{"compound": "RuGe", "space_group": "Pm-3m", "system": "element: Ge", "method": "PBEsol, harmonic, at constant volume", "constant-volume heat capacity at 298 K (PBEsol, harmonic approximation) [J/(mol K)]": 46.8}
{"compound": "Sr2AlSbO6", "space_group": "R-3", "system": "element: Sb", "method": "PBEsol, harmonic, at constant volume", "constant-volume heat capacity at 298 K (PBEsol, harmonic approximation) [J/(mol K)]": 196}
{"compound": "orthorhombic MoGe2", "system": "element: Ge", "method": "PBEsol, harmonic, at constant volume", "constant-volume heat capacity at 298 K (PBEsol, harmonic approximation) [J/(mol K)]": 68.7}
{"compound": "RbCdP", "space_group": "P-6m2", "system": "element: Rb", "method": "PBEsol, harmonic, at constant volume", "constant-volume heat capacity at 298 K (PBEsol, harmonic approximation) [J/(mol K)]": 71.4}
{"compound": "Cs2Pd3Se5", "space_group": "R-3m", "system": "element: Cs", "method": "PBEsol, harmonic, at constant volume", "constant-volume heat capacity at 298 K (PBEsol, harmonic approximation) [J/(mol K)]": 239}
{"compound": "K2HgSnTe4", "space_group": "I-42m", "method": "PBEsol, harmonic, at constant volume", "constant-volume heat capacity at 298 K (PBEsol, harmonic approximation) [J/(mol K)]": 196.0}
{"compound": "LiCoBO3", "space_group": "P-1", "method": "PBEsol, harmonic, at constant volume", "constant-volume heat capacity at 298 K (PBEsol, harmonic approximation) [J/(mol K)]": 99.0}
{"compound": "RbNa2Zn3As3", "space_group": "P63/mcm", "system": "element: Na", "method": "PBEsol, harmonic, at constant volume", "constant-volume heat capacity at 298 K (PBEsol, harmonic approximation) [J/(mol K)]": 216.0}
{"compound": "Ba4Bi2O", "space_group": "I4mm", "system": "element: Ba", "method": "PBEsol, harmonic, at constant volume", "constant-volume heat capacity at 298 K (PBEsol, harmonic approximation) [J/(mol K)]": 170.1}
{"compound": "RbLuF4", "space_group": "R-3m", "method": "PBEsol, harmonic, at constant volume", "constant-volume heat capacity at 298 K (PBEsol, harmonic approximation) [J/(mol K)]": 134.4}
{"compound": "antiperovskite Ca3BiN", "space_group": "Pm-3m", "system": "element: N, at: R", "method": "PBEsol, harmonic, at constant volume", "constant-volume heat capacity at 298 K (PBEsol, harmonic approximation) [J/(mol K)]": 114.0}
{"compound": "LiMn2FeO6", "space_group": "R3", "method": "PBEsol, harmonic, at constant volume", "constant-volume heat capacity at 298 K (PBEsol, harmonic approximation) [J/(mol K)]": 183}
{"compound": "Co2P", "space_group": "Fm-3m", "method": "PBEsol, harmonic, at constant volume", "constant-volume heat capacity at 298 K (PBEsol, harmonic approximation) [J/(mol K)]": 63.0, "experiment": "Co2P (Pnma): heat capacity = 64.8 J/(mol K) (298 K)"}
{"compound": "SrAgP", "space_group": "P63/mmc", "system": "element: Sr", "method": "PBEsol, harmonic, at constant volume", "constant-volume heat capacity at 298 K (PBEsol, harmonic approximation) [J/(mol K)]": 71.1}
{"compound": "Na2AgBr3", "space_group": "P-3m1", "method": "PBEsol, harmonic, at constant volume", "constant-volume heat capacity at 298 K (PBEsol, harmonic approximation) [J/(mol K)]": 146.4}
{"compound": "Zr2Cu6P5", "space_group": "R-3m", "method": "PBEsol, harmonic, at constant volume", "constant-volume heat capacity at 298 K (PBEsol, harmonic approximation) [J/(mol K)]": 292}
{"compound": "LiNdPb6", "space_group": "Fm-3m", "system": "element: Li", "method": "PBEsol, harmonic, at constant volume", "constant-volume heat capacity at 298 K (PBEsol, harmonic approximation) [J/(mol K)]": 196.8}
{"compound": "Ir2AlGe2", "space_group": "P-3m1", "system": "element: Ge", "method": "PBEsol, harmonic, at constant volume", "constant-volume heat capacity at 298 K (PBEsol, harmonic approximation) [J/(mol K)]": 117.0}
{"compound": "RbKNaSb", "space_group": "F-43m", "system": "element: Na", "method": "PBEsol, harmonic, at constant volume", "constant-volume heat capacity at 298 K (PBEsol, harmonic approximation) [J/(mol K)]": 98.0}
{"compound": "Ra2SrF6", "space_group": "I4/mmm", "method": "PBEsol, harmonic, at constant volume", "constant-volume heat capacity at 298 K (PBEsol, harmonic approximation) [J/(mol K)]": 209.7}
{"compound": "BaAgAs", "space_group": "P63/mmc", "system": "element: Ba", "method": "PBEsol, harmonic, at constant volume", "constant-volume heat capacity at 298 K (PBEsol, harmonic approximation) [J/(mol K)]": 73.2}
{"compound": "Nb2Sn", "space_group": "Cmcm", "system": "element: Sn", "method": "PBEsol, harmonic, at constant volume", "constant-volume heat capacity at 298 K (PBEsol, harmonic approximation) [J/(mol K)]": 70.8}
{"compound": "BiTh2N2", "space_group": "I4/mmm", "system": "element: Bi", "method": "PBEsol, harmonic, at constant volume", "constant-volume heat capacity at 298 K (PBEsol, harmonic approximation) [J/(mol K)]": 106.0}
{"compound": "Ni2InSbO6", "space_group": "R3", "method": "PBEsol, harmonic, at constant volume", "constant-volume heat capacity at 298 K (PBEsol, harmonic approximation) [J/(mol K)]": 196}
{"compound": "BaPtO3", "space_group": "P63mc", "method": "PBEsol, harmonic, at constant volume", "constant-volume heat capacity at 298 K (PBEsol, harmonic approximation) [J/(mol K)]": 99.0}
{"compound": "TlCuBe2Te4", "space_group": "I-4", "method": "PBEsol, harmonic, at constant volume", "constant-volume heat capacity at 298 K (PBEsol, harmonic approximation) [J/(mol K)]": 180.8}
{"compound": "SrAu2Si2", "space_group": "I4/mmm", "system": "element: Au", "method": "PBEsol, harmonic, at constant volume", "constant-volume heat capacity at 298 K (PBEsol, harmonic approximation) [J/(mol K)]": 117.0}
{"compound": "SrB2O4", "space_group": "C2", "method": "PBEsol, harmonic, at constant volume", "constant-volume heat capacity at 298 K (PBEsol, harmonic approximation) [J/(mol K)]": 106.4}
{"compound": "Ca3Cd2", "space_group": "P4/mbm", "method": "PBEsol, harmonic, at constant volume", "constant-volume heat capacity at 298 K (PBEsol, harmonic approximation) [J/(mol K)]": 121.5}
{"compound": "T′-phase Sm2CuO4", "method": "PBEsol, harmonic, at constant volume", "constant-volume heat capacity at 298 K (PBEsol, harmonic approximation) [J/(mol K)]": 144.9, "experiment": "heat capacity = 157.9 J/(mol K) (polycrystal, 298 K, DSC)"}
{"compound": "LiRh2Sb", "space_group": "Fm-3m", "system": "element: Sb", "method": "PBEsol, harmonic, at constant volume", "constant-volume heat capacity at 298 K (PBEsol, harmonic approximation) [J/(mol K)]": 89.6}
{"compound": "Ra3Ba", "space_group": "P63/mmc", "method": "PBEsol, harmonic, at constant volume", "constant-volume heat capacity at 298 K (PBEsol, harmonic approximation) [J/(mol K)]": 99.2}